DFT results

Q: What does PBE0 give for Hg3ZnS2Te2 (space group Amm2, orthorhombic)?
A: The cell volume per atom is 28.7 Å³ per atom.

Task: estimate the r2SCAN result for MoWN2 (space group P-6m2, hexagonal) (2 + 2 superlattice).
Answer: cell volume per atom 10.2 Å³ per atom

Q: What does r²SCAN+rVV10 give for Mg2ZnBeTe4 (space group I-4, tetragonal)?
A: The cell volume per atom is 29.1 Å³ per atom.

Q: What does r2SCAN give for Y6Co2Ir (space group C2/m, monoclinic)?
A: The cell volume per atom is 23.8 Å³ per atom.

Q: What does r2SCAN give for CaLa4Au5 (space group P4/mmm, tetragonal)?
A: The cell volume per atom is 26.3 Å³ per atom.

Q: What does HSE06 give for In2Al3N4Sb (space group R3m)?
A: The cell volume per atom is 15.4 Å³ per atom.

Task: estimate the r2SCAN result for Sr2GeTe2F2 (space group P-4m2, tetragonal).
Answer: cell volume per atom 26.2 Å³ per atom

Task: estimate the r2SCAN result for Zr2CoRh (space group P2_1/m, monoclinic).
Answer: cell volume per atom 17.2 Å³ per atom

Q: What does r²SCAN+rVV10 give for NbS2 (niobium(IV) sulfide) (space group R3m, rhombohedral)?
A: The cell volume per atom is 19.6 Å³ per atom.

Q: What does r²SCAN+U give for NiHfF6 (space group R-3, rhombohedral)?
A: The cell volume per atom is 14.2 Å³ per atom.

In experiments on CsCuS6 (P-1), the volume is 25.24 Å³/atom (diffraction).
Q: What does rev-vdW-DF2 give for CsCuS6 (space group P-1, triclinic)?
A: The cell volume per atom is 25.0 Å³ per atom.

Q: What does r2SCAN give for CdI2-type zirconium(IV) telluride?
A: The cell volume per atom is 32.5 Å³ per atom.

Q: What does PET-OMat-S+D3(BJ) (machine-learned potential) give for Li2HfCl6 (lithium hexachlorohafnate) (space group R-3, rhombohedral) (-1% uniaxial strain along [11-20])?
A: The cell volume per atom is 21.9 Å³ per atom.

Q: What does r2SCAN give for Sr2Mg4Sn3Bi (space group P-4m2, tetragonal)?
A: The cell volume per atom is 28.8 Å³ per atom.

Task: estimate the r2SCAN result for Ni2TaAl (space group Fm-3m, cubic).
Answer: cell volume per atom 13.1 Å³ per atom

Q: What does r2SCAN give for BaLaNi2 (space group Amm2, orthorhombic)?
A: The cell volume per atom is 27.4 Å³ per atom.

Task: estimate the r2SCAN result for FeMnPtAu5 (space group Pmm2, orthorhombic).
Answer: cell volume per atom 16.4 Å³ per atom

Task: estimate the r²SCAN+U result for Li4AlCr3O8 (space group P2/m, monoclinic).
Answer: cell volume per atom 8.6 Å³ per atom

Task: estimate the r²SCAN+rVV10 result for CSb7 (space group P321).
Answer: cell volume per atom 28.4 Å³ per atom

Task: estimate the r2SCAN result for Zr3SnO8 (space group P-43m).
Answer: cell volume per atom 11.2 Å³ per atom

Task: estimate the r²SCAN+rVV10 result for CuSb2 (space group Pa-3).
Answer: cell volume per atom 22.0 Å³ per atom

Task: estimate the r²SCAN+rVV10 result for ZrTi2Te4 (space group C2/m, monoclinic).
Answer: cell volume per atom 25.7 Å³ per atom

Task: estimate the r2SCAN result for HfZr3Mo2Si4 (space group Amm2, orthorhombic).
Answer: cell volume per atom 17.0 Å³ per atom

Q: What does MS-PBEl give for Ga3AlSbAs3 (space group Pm, monoclinic)?
A: The cell volume per atom is 24.6 Å³ per atom.